When Ba2CuSbO6 (space group Fm-3m) is calculated with r2SCAN, the mass per unit volume is 7.01 g cm⁻³, the cohesive energy is 4.76 eV atom⁻¹ and the total density of states (TDOS) at E$_F$ is 0.05 per eV per atom.
When Na2CaTe2O8 (space group P2) is calculated with r2SCAN, the average volume per atom is 15.7 Å³/atom.
When Mg$_2$PdZn (space group P4/mmm) is calculated with LDA, the mean density of states in a window of roughly ±0.2 eV centred on E$_F$ is 0.289 states/eV per atom.
When 3R-AgScO$_2$ (temperature: 300, grain: 20) is calculated with Boltzmann equation in r2SCAN, the average lattice thermal conductivity at 300 K from the Boltzmann transport equation with r2SCAN is 23.89 W m⁻¹ K⁻¹, the lattice contribution to the thermal conductivity along the least conducting axis at 300 K, calculated by solving the BTE with the r²SCAN functional is 21.41 W m⁻¹ K⁻¹, the ratio of largest to smallest principal lattice thermal conductivity at 300 K from the phonon Boltzmann equation at the r²SCAN level is 1.35, the r2SCAN BTE mode-averaged phonon linewidth normalized by frequency at 300 K is 3.4 %, the r2SCAN BTE coherent share of κ$_{lat}$ at 300 K is 1 % and the r2SCAN lattice thermal conductivity at 300 K for a grain size of 20 nm is 8.6 W m⁻¹ K⁻¹.
We ran PBEsol on ZrTaC$_2$ (space group P4/mmm) and found that its bulk resistivity at room temperature is 16.6 μΩ cm.
We ran r2SCAN on NaAcRh$_4$ (space group F-43m) and found that its mass per unit volume is 9.92 g cm⁻³, its formation energy ΔE$_{cp}$ relative to the most competing phases is 55 meV atom⁻¹, its cohesive energy is 4.65 eV atom⁻¹ and its total density of states (TDOS) at E$_F$ is 1.29 per eV per atom.
We ran r2SCAN+U on FeAlF6 (space group Imma) and found that its formation energy per atom is -3.23 eV atom⁻¹.
We ran r2SCAN+D4 on BiSeCl (space group C2/m) and found that its average volume per atom is 30.4 Å³/atom.
We ran PBEsol on YHg (space group Pm-3m) and found that its formation energy per atom is -0.62 eV atom⁻¹.
When LaAgTe2 (space group P3m1) is calculated with an optimally tuned hybrid with spin-orbit coupling, the computed energy band gap is 1.92 eV.
When K2PdCl4 (space group P4/mmm) is calculated with G0W0 from HSE06, the min. E$_g$^dir (G0W0, HSE06 start) is 4.87 eV and the E$_g$^dir − E$_g$ (HSE06+G0W0) is 0.17 eV. Measurements on it find an optical gap of 1.83 eV (single crystal, 8 K, optical absorption).
We ran r2SCAN on ErNb4C5 (space group C2/m) (remark: 4f moments left out) and found that its total magnetic moment per atom is 0.00 μB/atom.
We ran SCAN on HfWRuC (space group P-6m2) (on the lattice of HfWAlC) and found that its mean density of states in a window of roughly ±0.2 eV centred on E$_F$ is 0.478 states/eV per atom.
When LiNpO3 (space group Cmcm) is calculated with r2SCAN, the average volume per atom is 11.8 Å³/atom.
We ran PET-OMAD-S (machine-learned potential) on trigonal Te (space group P3121) (-0.75% biaxial strain in the (10-10) plane) and found that its minimum optical phonon frequency ω$_{min}$ at the Γ point (imaginary modes negative) is 65.61 cm-1.
When a neutral O interstitial in CSi7 (space group Amm2) (32-atom cell) is calculated with r2SCAN, the mean density of states in a window of roughly ±0.4 eV centred on E$_F$ is 0.073 states/eV per atom.
We ran PBE on Ge2Si (space group I41/amd) (+3% biaxial strain in the (001) plane, other dimensions held) and found that its strain energy is 19.22 meV atom⁻¹ and its mean in-plane stress (negative in compression) is 4.214 GPa.
When TlMg2Br6 (space group P-1) is calculated with r2SCAN+rVV10, the average volume per atom is 28.7 Å³/atom.
When LiYCu$_2$P$_2$ (space group P-3m1) is calculated with anisotropic Eliashberg theory in PBEsol, the superconducting transition temperature from anisotropic Eliashberg theory is 0.0 K.
We ran r2SCAN on MgCdS$_2$ (space group P2$_1$3) and found that its mass per unit volume is 3.79 g cm⁻³, its formation energy ΔE$_{cp}$ relative to the most competing phases is 126 meV atom⁻¹ and its cohesive energy is 3.29 eV atom⁻¹.
When Heusler Ni$_2$TaAl is calculated with r2SCAN, the mass per unit volume is 10.34 g cm⁻³, the formation energy ΔE$_{cp}$ relative to the most competing phases is 13 meV atom⁻¹, the cohesive energy is 5.69 eV atom⁻¹ and the total density of states (TDOS) at E$_F$ is 0.51 per eV per atom.
We ran MACE-MPA-0 (machine-learned potential) on Ti$_2$Cd (space group I4/mmm) ((001) plane strained biaxially by +0.8%) (remark: without LO-TO splitting) and found that its highest optical phonon frequency at Γ is 264 cm-1.
When AlB2-type ZrB$_2$ (at a pressure of 10 GPa) is calculated with PBEsol, the lattice parameter a is 3.117 Å, the c is 3.460 Å, the mass per unit volume is 6.434 g cm⁻³, the avg. NN distance r$_{NN}$ is 2.032 Å, the minimum distance from B to its nearest neighbors is 1.800 Å and the longest B bond length in the first coordination shell is 1.800 Å. When ZrB2 (AlB2 type, P6/mmm) at ambient pressure is measured, the density is 6.09 g/cm³ (X-ray density). When ZrB2 (P6/mmm) at ambient pressure is measured, a = 3.169, c = 3.53 Å.
When YbMgGaH (space group P4/nmm) is calculated with PBE, the formation energy per atom is -0.36 eV atom⁻¹.